[HSE06 hybrid DFT] TiNiCuAl (space group F-43m), -1% biaxial strain in the (001) plane: lowest zone-center optical phonon frequency (negative if imaginary) = 132.2 cm-1
[r2SCAN meta-GGA] orthorhombic IrFe2 (space group No. 63), nonmagnetic calculation: ρ_calc = 14.67 g/cm³, atomization energy per atom = 5.06 eV atom⁻¹, DOS(E_F) = 1.168 per eV per atom
[r2SCAN meta-GGA] CaSnO3 (space group Pnma): electronic dielectric constant = 3.94, frequency of the lowest Γ-point optical mode = 103 cm-1, max. Gamma-point phonon frequency (incl. LO/TO splitting) = 726 cm-1
[rMS-RPBEl] MnN (space group I4/mmm), P substituting for N, 1 in 16 (remark: doubtful: it includes the strain energy of another functional's geometry): ΔE_sub = 2.12 eV
[r²SCAN with HSE06 band edges] CdZn7Se8 (space group F-43m), Se on Cd's site (remark: further charges may be stable): N_unpaired (q = +2) = 0.00, N_unpaired (q = +1) = 1, N_unpaired (q = 0) = 0.00, N_unpaired (q = -2) = 0.00
[r2SCAN meta-GGA] CrNi2 (space group I4/mmm): local magnetic moment on Ni = 0.32 Bohr magnetons
[r2SCAN meta-GGA] orthorhombic Au3La2Ca (space group No. 65): imaginary part of the dielectric constant due to interband transitions at 3 eV = 3.4, imaginary part of the dielectric constant due to interband transitions at 5 eV = 7.8
[HSE06 hybrid DFT] cubic NiNb3 (space group No. 223) (remark: without LO-TO splitting): top zone-centre optical mode = 317 cm-1
[r²SCAN+rVV10] triclinic In2FeSiSe6 (space group No. 2): enthalpy of formation = -0.48 eV atom⁻¹
[r²SCAN+rVV10 with HSE06 band edges] cubic NaBr (100) grown on cubic AgBr (100): E_v(film) - E_v(substrate) = -1.35 eV, E_c(film) - E_c(substrate) = 2.05 eV
[HSE06 hybrid DFT] trigonal IrLiRb2Br6 (space group No. 164): lowest zone-center optical phonon frequency (negative if imaginary) = 16.91 cm-1
[r2SCAN meta-GGA] diamond cubic silicon (space group No. 227), F-Pt pair (F_{i}–Pt_{Si}): transition level ε(0/1+) measured from the VBM = 0.45 eV, transition level ε(1−/0) measured from the VBM = 0.52 eV
[r2SCAN meta-GGA] triclinic Bi2O3 (bismuth oxide) (space group No. 1): electron effective mass m_e* at 7° to [011] = 0.41 m₀, electron effective mass m_e* at 15° to [01−1] = 0.84 m₀, effective mass m_n* for electrons 9° away from the a axis = 2.4 m₀
[r2SCAN meta-GGA] AuIrS2 (space group P63/mmc): distance to the convex hull = 0.0 meV atom⁻¹, atomization energy per atom = 4.55 eV atom⁻¹, ρ_calc = 9.79 g/cm³, ΔH_f (incl. SOC) = -0.429 eV atom⁻¹
[r2SCAN meta-GGA] monoclinic Pt2ZnNa2O6 (space group No. 12), for T = 300 K: phonon thermal conductivity (κ_ph) = 7.9 W/(m·K), κ_L (isotopically pure) = 8.0 W/(m·K), polycrystalline lattice thermal conductivity (100 nm grain size) = 5.4 W/(m·K), lattice contribution to the thermal diffusivity = 3.0 mm²/s, constant-volume volumetric heat capacity ρc_v = 2.68 MJ/(m³ K), heat-capacity-weighted mean anharmonic linewidth relative to frequency (%) = 2.0
[r2SCAN meta-GGA] tetragonal CoNiCu2 (space group No. 123): magnetic moment per atom = 0.68 μB per atom
[r2SCAN meta-GGA] GdCu3O3 (space group P2/c): enthalpy of formation = -1.62 eV atom⁻¹
[PBEsol+DMFT] tetragonal Ni4Co2FeMn (space group No. 99), Zn substitutional on Ni (Zn_{Ni}) (next to 4 Co, 4 Fe and 4 Ni), 1/16 substitution: largest paramagnetic-state d-shell local moment at long times = 3.421 Bohr magnetons, largest equal-time local magnetic moment of any d shell = 3.609 Bohr magnetons
[PET-MAD-S 1.6 (machine-learned potential)] cubic AlCu4Y (space group No. 216): lowest zone-center optical phonon frequency (negative if imaginary) = 115.9 cm-1
[r²SCAN+U] CrP3O9 (space group C2/c): principal EFG component V_zz at the Cr site = -1.11 ×10²¹ V/m², quadrupole asymmetry parameter for chromium = 0.64, absolute value of the nuclear quadrupole coupling constant of chromium = 4.04 MHz, highest pure quadrupole resonance frequency of chromium = 2.15 MHz
[r2SCAN meta-GGA] Mg2AuAl (space group P63/mmc): ω_p = 4.93 eV, rms Fermi velocity ⟨v_F²⟩^(1/2) = 8.22 ×10⁵ m/s, product of resistivity and mean free path = 18.9 ×10⁻¹⁶ Ω m², min. plasma freq. = 3.26 eV, maximum plasma energy ħω_p = 5.59 eV, resistivity × MFP along the best axis = 15.9 ×10⁻¹⁶ Ω m²
[r²SCAN+SOC] orthorhombic IrSc3C4 (space group No. 71) (remark: The undoped crystal's own electrons and holes change the coefficient by 10 μV/K or more up to 10²¹ per cm³ at 300 K, up to 10²¹ at 600 K and up to 10²¹ at 900 K, and the second set's often at heavier doping and lower temperature too. Those values hang on the overlap, and on giving electrons and holes the same relaxation time. r2SCAN can close a real gap): carrier concentration n = p in the undoped material at room temperature = 3.9e+21 cm⁻³, carrier concentration n = p in the undoped material at 600 K = 4e+21 cm⁻³, carrier concentration n = p in the undoped material at 900 K = 4.1e+21 cm⁻³
[r²SCAN shifted to the HSE06 gap] monoclinic Er3LaS6 (space group No. 11) (remark: 4f levels left out): calculated offset of the absorption onset above the band gap = 0.77 eV, direct-transition absorption onset at α = 10 × 10⁴ cm⁻¹ = 3.72 eV, direct absorption coefficient at 589 nm = 0.027 per μm, photovoltaic efficiency limit of a 0.5 μm film from direct optical transitions = 8.4 %
[r2SCAN meta-GGA] cubic Ag8Ca19N7 (space group No. 225) (remark: has imaginary modes): largest imaginary phonon frequency = -35 cm-1, upper limit of the phonon spectrum = 521 cm-1
[r²SCAN+rVV10] CuAu-ordered Ga2SbAs (space group P-4m2) (remark: without LO-TO splitting): top zone-centre optical mode = 248 cm-1
[r2SCAN meta-GGA] tetragonal In2ZrMg (space group No. 139): occupation n_4d per Zr atom = 3.4, mean energy of the filled zirconium 4d states measured from the Fermi level = -1.42 eV, occupation n_5s per In atom = 1.2, mean energy of the filled indium 5s states measured from the Fermi level = -5.48 eV, occupation n_5p per In atom = 2.3, mean energy of the filled indium 5p states measured from the Fermi level = -2.65 eV
[DFT (PBEsol)] L10 NiFe (space group P4/mmm), +1.5% uniaxial strain along [100] (remark: not the ground state): magnetic moment per atom = 0.00 μB per atom [experiment: unstrained Fe0.5Ni0.5 (alloy, Fm-3m): saturation moment per atom 1.69 μB (experimental value quoted from Swartzendruber et al.)]
[r2SCAN meta-GGA] orthorhombic InZnBiS4 (space group No. 74): volume per atom = 23.3 Å³ per atom
[r2SCAN meta-GGA] HfPd5Pb2 (space group I4/mmm): ρ_calc = 11.69 g/cm³, atomization energy per atom = 4.48 eV atom⁻¹, DOS(E_F) = 0.557 per eV per atom
[OFR2] rutile magnesium fluoride (space group No. 136): unit-cell parameter a = 4.606 Å, c-axis length = 3.039 Å [experiment: a = 4.62, c = 3.05 Å (rutile)]
[vdW-DF-cx] trigonal Al6CuNiPt2 (space group No. 156), neutral Al vacancy (V_{Al}) (next to 3 Ni and 3 Pt), 30-atom simulation cell, with respect to the elemental phases (remark: doubtful: it includes the strain energy of another functional's geometry): E_f = 2.67 eV
[r2SCAN meta-GGA] triclinic SnFeLa4 (space group No. 2): magnetic moment per atom = 0.00 μB per atom